formula, space group, case, functional, remark, result, measured
Cs2Hf2O5, "C2/m, monoclinic", -, r²SCAN, -, theoretical band gap 4.57 eV, -
RbPaTiO5, "C2/c, monoclinic", -, r²SCAN, -, formation energy -3.32 eV per atom, -
Ga0.25Al0.75N–In0.0625Al0.1875Ga0.75N heterointerface (substrate: GaN(0001)), -, -, HSE06 with spin–orbit coupling, this method failed a lab check: barrier for holes, hole barrier from the first layer into the second -0.352 eV, -
Ca2Cu3AgSn4, P-4m2, -, r²SCAN, -, wavelength (dip in reflectance) 520 nm; reflectance (dip in reflectance) 36 %, -
3R-tungsten diselenide, "R3m, rhombohedral", -, optB88-vdW, -, volume 21.3 Å³ per atom, WSe2 (P63/mmc): volume = 20.15 Å³/atom (diffraction)
CH4N3Rb, Pnma, -, r²SCAN+rVV10, -, mean Bader basin volume (Rb) 24.8 Å³; mean Bader basin volume (C) 4.5 Å³; mean Bader basin volume (N) 15.8 Å³; mean Bader basin volume (H) 3.0 Å³, -
chalcopyrite Ga0.5Al0.5As, "I-42d, tetragonal", -, r²SCAN, -, field gradient Vzz (Ga) 0.016 ×10²¹ V/m²; field gradient's asymmetry (Ga) 0.00; quadrupole coupling size (Ga) 0.065 MHz; highest NQR line (Ga) 0.033 MHz; field gradient Vzz (Al) 0.00 ×10²¹ V/m²; field gradient Vzz (As) -4.78 ×10²¹ V/m², -
ZrSnS2TeSe, "Pc, monoclinic", "(2,2) superlattice", rVV10, -, density of states within about 0.4 eV of the Fermi level 0.248 states/eV per atom, -
Mg3HgAs16, C2, temperature: 300, Boltzmann equation in r²SCAN, -, "mean lattice thermal conductivity at 300 K by the Boltzmann equation in r2SCAN 0.83 W/(m K); lattice thermal conductivity in its worst direction at 300 K by the Boltzmann equation in r2SCAN 0.56 W/(m K); ratio of the best direction's lattice thermal conductivity to the worst's at 300 K by the Boltzmann equation in r2SCAN 1.74; mean width of the phonons, as a share of their frequency, at 300 K by the Boltzmann equation in r2SCAN 2.35 %; share of the lattice thermal conductivity that is tunnelling between modes at 300 K by the Boltzmann equation in r2SCAN 21.14 %", -
AuPS2, "Pm, monoclinic", -, r²SCAN with spin–orbit coupling, -, valence spin splitting 10 meV; conduction spin splitting 59 meV, -
Sr2MgGe2O7, "P-42_1m, tetragonal", -, r²SCAN, -, theoretical least direct gap 4.49 eV, -
V3SCl7, "P3m1, trigonal", temperature: 300, HSE06+D3, without scattering by spins, lattice thermal conductivity in its best direction at 300 K by the Boltzmann equation in HSE06 5.62 W/(m K); mean lattice thermal conductivity with one isotope of each element at 300 K by the Boltzmann equation in HSE06 4.33 W/(m K); lattice thermal conductivity along a at 300 K by the Boltzmann equation in HSE06 5.62 W/(m K); lattice thermal conductivity along b at 300 K by the Boltzmann equation in HSE06 5.62 W/(m K); lattice thermal conductivity along c at 300 K by the Boltzmann equation in HSE06 1.61 W/(m K), -
Ti2VSSe5, "P3m1, trigonal", -, LDA, -, magnetic moment 0.11 μB per atom, -
CaLaGa3, Cmcm, -, r²SCAN, -, shear modulus 42.1 GPa; Young's modulus 101 GPa; Poisson ratio 0.20; density 5.17 g/cm³; hydrostatic bulk modulus 55.9 GPa; universal anisotropy index 0.15, -
VCu6Zn5, "Cmmm, orthorhombic", -, r²SCAN, -, "electrons per atom (filled shells, V 3d) 4.1; band centre from the Fermi level (filled shells, V 3d) -1.71 eV; electrons per atom (filled shells, Cu 3d) 9.8; band centre from the Fermi level (filled shells, Cu 3d) -3.45 eV; electrons per atom (filled shells, Zn 3d) 10; band centre from the Fermi level (filled shells, Zn 3d) -7.72 eV", -
Na2ThPuF8, "I-4m2, tetragonal", -, r²SCAN+U, -, energy above hull 43 meV/atom; density 6.24 g/cm³, -